Simulation summary

formula & space group & case & functional & average volume per atom [Å³/atom] & lab value \\
\hline
SrCsSb & P4/nmm, #129 & - & PBE & 49.0 & - \\
PdCaH & Cmcm, #63 & - & r²SCAN & 15.9 & - \\
Ir$_3$LaSi$_2$ & P6/mmm, #191 & - & PBEsol & 16.6 & - \\
PtNa$_2$H$_4$ & I4/mmm, #139 & +1% equibiaxial strain in (001) & PBEsol & 13.0 & unstrained PtNa2H4 (I4/mmm): volume 13.49 Å³/atom (diffraction) \\
WBr2Cl4 & C2/m & - & HSEsol & 29.5 & - \\
InMnKAs$_2$ & P3m1, #156 & - & r²SCAN & 26.6 & - \\
Na2PdAs2 & Cmcm & - & r2SCAN+rVV10 & 22.3 & - \\
PbThF6 & P21/m & - & r2SCAN+rVV10 & 13.9 & - \\
B2 GaCo & - & - & PET-MAD-S 1.6 (machine-learned potential) & 11.4 & volume 11.98 Å³/atom (diffraction) \\
perovskite AlTi$_3$C & - & - & r²SCAN & 14.5 & - \\
LuCl3 & P63/mmc & - & rev-vdW-DF2 & 31.2 & - \\
Zn$_2$SrSb$_2$ & P$\bar{3}$m1, #164 & +3% equibiaxial strain in (0001) & PBEsol & 27.4 & unstrained Zn2SrSb2 (P-3m1): volume 27.06 Å³/atom (diffraction) \\
alpha-tungsten carbide & - & +0.75% equibiaxial strain in (10$\bar{1}$0) & r²SCAN & 10.5 & unstrained WC (P-6m2): volume 10.32 Å³/atom (diffraction) \\
fcc iridium & - & - & PBE & 14.5 & volume 14.15 Å³/atom (diffraction) \\
Fe3Se4 & I-42m & - & r²SCAN & 23.6 & Fe3Se4 (C2/m): volume 17.70 Å³/atom (diffraction) \\
NbRh3 & Pm-3m & - & r²SCAN & 14.4 & volume 14.43 Å³/atom (diffraction) \\
Al$_2$CaSe$_4$ & I$\bar{4}$, #82 & - & PBEsol & 25.3 & - \\
A15 GaNb$_3$ & - & - & SCAN & 17.0 & volume 17.21 Å³/atom (diffraction) \\
perovskite praseodymium cobaltite & Pnma, #62 & - & r²SCAN & 10.9 & volume 10.89 Å³/atom (diffraction) \\
α-lead tin fluoride & - & - & PBEsol & 16.1 & - \\
TiTa2C3 & P-3m1 & - & PBEsol & 10.6 & - \\
W2Os2Al11 & P-1 & - & r²SCAN & 15.3 & - \\
tetragonal chromium monoboride & - & - & PET-OMAD-S (machine-learned potential) & 8.1 & CrB (Cmcm): volume 8.50 Å³/atom (diffraction) \\
SiO$_2$ (silica) & Cc, #9 & at 3 GPa & PBEsol & 13.5 & SiO2 (Cc) at ambient pressure: volume 14.74 Å³/atom (diffraction) \\